Tl2TmInBr6 [R3]; r2SCAN+rVV10; electron density of states mass: 4.1 m_e; effective density of conduction states at 300 K: 2.1e+20 per cm³; distance to the next conduction band: 0.61 eV; hole mass: 1.6 m_e; hole density of states mass: 2.3 m_e; effective density of valence states at 300 K: 8.5e+19 per cm³
C2H4FNS [P-1], pressure: 1 GPa; HSE06+D3; lattice constant a: 5.006 Å; lattice constant b: 5.743 Å; density: 1.617 g/cm³; mean distance to the nearest neighbour: 1.187 Å; longest distance from H to its first shell of neighbours: 1.093 Å
SrCa3Te4 [Cmmm], interstitial Sr; r2SCAN+rVV10 with HSE06 band edges (remark: further charges may be stable); transition level above valence band (+2/+1): 2.14 eV; transition level below conduction band (+2/+1): 0.17 eV; transition level above valence band (+1/0): 2.27 eV; transition level below conduction band (+1/0): 0.04 eV
InCoTi2 [C2/m]; GGA-PBEsol; energy of formation: -0.32 eV/atom
AuPt4Ca2Ge3 [P-4m2]; r²SCAN; colour CIELAB (L*): 79; colour CIELAB (a*): 4; colour CIELAB (b*): 11; colour CIELAB (C*): 12
Ru5Au [P4/mmm]; GGA-PBEsol; bulk modulus: 293 GPa
In4HgTe3 [P2/c]; r2SCAN+rVV10; elastic constant (C11): 62.6 GPa; elastic constant (C12): 28.8 GPa; elastic constant (C13): 36.1 GPa; elastic constant (C22): 54.5 GPa; elastic constant (C23): 33.3 GPa; elastic constant (C33): 47.5 GPa
AgPd [P2_1/m], at the lattice parameters of AuAg; PBEsol+SOC; theoretical band gap: 0.00 eV
AlCuP2Se6 [R3], vacancy on the P sublattice; HSE; transition level above valence band (+2/+1): 0.06 eV; transition level below conduction band (+2/+1): 2.20 eV; transition level above valence band (+1/-1): 1.50 eV; transition level below conduction band (+1/-1): 0.76 eV; transition level above valence band (-1/-2): 1.68 eV; transition level below conduction band (-1/-2): 0.59 eV
PdKCsSi2 [P-6m2]; HSE; lowest optical phonon at the zone centre (negative if imaginary): 21.75 cm⁻¹
Ga3InZn4Sr2 [P-4m2]; r²SCAN; field gradient Vzz (Sr): 2.51 ×10²¹ V/m²; field gradient's asymmetry (Sr): 0.11; quadrupole coupling size (Sr): 18.5 MHz; highest NQR line (Sr): 3.08 MHz; field gradient Vzz (In): -9.37 ×10²¹ V/m²; field gradient's asymmetry (In): 0.00
Ga5PtLa2 [Cmcm]; r²SCAN; reflectance (450 nm): 55 %; reflectance (550 nm): 58 %; reflectance (633 nm): 59 %; reflectance (650 nm): 58 %
PdPt4Te8 [P-3m1]; r2SCAN+rVV10; energy of formation: -0.36 eV/atom
C12H10Br4Hg2N4 [P-1], conduction-band electrons; r2SCAN with spin–orbit coupling; Seebeck coefficient at 300 K (doping 1e+18 per cm³): -672 μV/K; Seebeck coefficient at 300 K (doping 1e+19 per cm³): -473 μV/K; Seebeck coefficient at 300 K (doping 1e+20 per cm³): -278 μV/K; Seebeck coefficient at 300 K (doping 1e+21 per cm³): -94 μV/K
RbDyO2 [R-3m], O vacancy; r2SCAN with HSE06 band edges (remark: further charges may be stable; 4f levels left out); transition level above valence band (+2/+1): 2.67 eV; transition level below conduction band (+2/+1): 2.41 eV; transition level above valence band (+1/0): 4.21 eV; transition level below conduction band (+1/0): 0.86 eV
Ga2CaGeO6 [C2/c]; r2SCAN shifted to the HSE06 gap; refractive index at long wavelengths: 1.75; electronic permittivity: 3.05; refractive index at 589 nm: 1.77; birefringence at long wavelengths: 0.049; birefringence at 589 nm: 0.050; Abbe number: 45
CoYLa [Immm]; HSE (remark: doubtful: the average over energy may be far from the value at the Fermi level itself, and can even change the other way); density of states within about 0.2 eV of the Fermi level: 0.628 states/eV per atom
MgCrON [P4/mmm]; r²SCAN; absorption of a small sphere in water (400 to 700 nm): 6.1 μm²/μm³; absorption of a small sphere in water (700 to 1350 nm): 3.5 μm²/μm³
Ga16AuSr7Te16Se16 [P2]; r²SCAN; bulk modulus: 28 GPa
SrZn2O3 [Immm], pH: 7; a Pourbaix diagram (r2SCAN, with tabulated energies of ions and oxides); driving force to decompose in water at pH 7 and 1.23 V: 0.42 eV per atom; share of its atoms other than O and H that dissolve or leave as gas at pH 7 and 1.23 V: 100 %; volume of the solids with oxygen that it turns into at pH 7 and 1.23 V, over its own: 0.0
PtRh2Mn [P4/mmm]; r²SCAN; reflectance (450 nm): 63 %; reflectance (550 nm): 68 %; reflectance (633 nm): 71 %; reflectance (650 nm): 72 %
W4SeS3Te4 [Cm]; DFT-LDA (remark: doubtful: it includes the strain energy of another functional's geometry); energy of mixing from WSeTe and WSTe in the Pm structure: 2.209 meV/atom
CsAsSe2 [Pbca]; r2SCAN+rVV10; energy above hull: 7 meV/atom; cohesive energy: 3.07 eV/atom; density: 4.47 g/cm³
ZnTi2Sb3 [P-4m2]; LAK; energy of formation: -0.24 eV/atom